Computed values

At the PBE+D3(BJ) level, W3TiSSe7 in P3m1, #156 shows a cell volume per atom of 20 Å3/atom.

At the r²SCAN level, Ho2Ge2O7 in P41212 shows a cell volume per atom of 13 Å3/atom.

According to HSEsol, ordered NaBeAs0.5P0.5 in Pmma, #51 has a cell volume per atom of 18 Å3/atom.

According to PET-OMAD-S (machine-learned potential), nickel sulphide in P4_2/mmc, #131 has a cell volume per atom of 15 Å3/atom. Experimentally, NiS (R3m) has a volume of 14.02 Å³/atom (diffraction).

According to GGA-PBE, wurtzite zinc monosulfide in P6_3mc, #186 has a cell volume per atom of 20 Å3/atom. Experimentally, it has a volume of 19.81 Å³/atom (diffraction).

According to PBE+D3, ZnO in F-43m (-1.2% biaxial strain in the (001) plane) has a cell volume per atom of 12 Å3/atom. Measurements on unstrained ZnO (P63mc) find a volume of 11.90 Å³/atom (293 K, diffraction).

At the PET-OMat-S (machine-learned potential) level, ordered In0.5Ga0.5As0.5P0.5 in Pm, #6 shows a cell volume per atom of 25 Å3/atom.

According to GGA-PBE, ordered In0.25Al0.75Sb in P-43m, #215 has a cell volume per atom of 31 Å3/atom.

According to PET-OMAD-S (machine-learned potential), Sr2Si in Pnma has a cell volume per atom of 32 Å3/atom. As measured, Sr2Si (Pnma) has a volume of 33.35 Å³/atom (diffraction).

At the r2SCAN+rVV10 level, barium sulfhydrate in P-1, #2 shows a cell volume per atom of 23 Å3/atom.

At the r2SCAN+rVV10 level, Cs4Cr6S7 in Amm2, #38 shows a cell volume per atom of 26 Å3/atom.

At the optB86b-vdW level, silicon diiodide in Pnma, #62 shows a cell volume per atom of 37 Å3/atom.